* MoMnNi14 [P4/mmm]: DFT-r2SCAN magnetic moment 0.72 μB per atom
* orthorhombic Sc7GeS5 [Cmcm, No. 63]: DFT-r2SCAN bulk modulus 100 GPa
* monoclinic Cu4Al2InBS8 [C2, No. 5], biaxial ε_∥ = -1%, (001) plane: DFT-r2SCAN hole mass (harmonic mean over directions) 0.943 m_e, energy relative to the unstrained cell 1.928 meV/atom, mean in-plane stress, positive in tension -1.665 GPa
* tetragonal Y2MgZn2 [P4/mbm, No. 127]: DFT-r2SCAN (remark: metallic, and in good metals electrons carry most of the heat) bulk over shear modulus 1.93, longitudinal sound speed 4.66 km/s, transverse sound speed 2.58 km/s, mean sound speed 2.87 km/s, Debye temperature 299 K, minimum lattice thermal conductivity 0.67 W/(m K)
* YZrNi2P2 [P63/mmc]: DFT-r2SCAN field gradient Vzz (Y) -0.04 ×10²¹ V/m², field gradient's asymmetry (Y) 0.00, field gradient Vzz (Zr) 3.26 ×10²¹ V/m², field gradient's asymmetry (Zr) 0.00, quadrupole coupling size (Zr) 13.9 MHz, highest NQR line (Zr) 4.16 MHz
* orthorhombic La3InO6 [Cmc2_1, No. 36], Ni dopant on an In site, under the most favorable growth conditions for the defect: r2SCAN with HSE06 band edges formation energy with Fermi level at valence band top (charge +3) -1.27 eV, formation energy with Fermi level at valence band top (charge +2) -1.29 eV, formation energy with Fermi level at valence band top (charge +1) -0.67 eV, formation energy with Fermi level at valence band top (charge -1) 3.02 eV, formation energy with Fermi level at valence band top (charge -2) 6.38 eV, formation energy with Fermi level at valence band top (charge -3) 10.61 eV
* rhombohedral SrNi(SeO4)2 [R-3, No. 148]: r2SCAN+U gap slope with pressure 5.6 meV/GPa, calculated gap slope with log volume -0.33 eV, calculated least direct gap slope with log volume -0.63 eV, log moment slope with log volume -0.01, hydrostatic bulk modulus 58.7 GPa
* BaCaZnTe3 [Cmcm]: DFT-r2SCAN lattice constant a 4.523 Å, lattice constant b 15.07 Å, lattice constant c 11.86 Å, density 5.139 g/cm³, mean distance to the nearest neighbour 2.895 Å, mean distance from Ba to its 6 nearest neighbours 3.538 Å
* CaLa2InO [P4/mmm]: r2SCAN+rVV10 mean Bader charge (Ca) 1.26 e, mean Bader charge (La) 1.17 e, mean Bader charge (In) -2.09 e, mean Bader charge (O) -1.50 e
* SnSb11 [P3m1], Bi substituting for Sn, 1 in 4: DFT (LDA) density of states within about 0.4 eV of the Fermi level 0.250 states/eV per atom
* tetragonal C24H20BRb [I-42m, No. 121], electron transport: HSE06 + SOC Seebeck coefficient at 900 K (doping 1e+18 per cm³) -733 μV/K, Seebeck coefficient at 900 K (doping 1e+19 per cm³) -534 μV/K, Seebeck coefficient at 900 K (doping 1e+20 per cm³) -336 μV/K, Seebeck coefficient at 900 K (doping 1e+21 per cm³) -140 μV/K
* tetragonal BaCaLa2Ir [P4/mmm, No. 123], Ir-193 Mossbauer data: DFT-r2SCAN isomer shift against Ir metal (Ir) 3.42 mm/s
* rhombohedral Y2Cr2Co15 [R-3m, No. 166]: DFT-r2SCAN volume 12.7 Å³ per atom
* monoclinic RuO2 [C2/m, No. 12]: DFT-r2SCAN shear modulus 66.7 GPa, Young's modulus 178 GPa, Poisson ratio 0.34, density 6.61 g/cm³, hydrostatic bulk modulus 163 GPa, universal anisotropy index 2.6; vs experiment: RuO2 (P42/mnm): bulk modulus = 270 GPa (single crystal, high-pressure single-crystal X-ray diffraction); RuO2 (tetragonal, P42/mnm): density = 7.05 g/cm³ (298 K)
* cubic Li2O [Fm-3m, No. 225]: DFT-r2SCAN bulk modulus 87 GPa; vs experiment: bulk modulus = 90 GPa (anti-fluorite)
* tetragonal Ni5Au [P4/mmm, No. 123]: DFT-HSE06 (remark: doubtful: the run may have ended in a false, metastable or unconverged electronic or spin state) lowest optical phonon at the zone centre (negative if imaginary) -295.5 cm⁻¹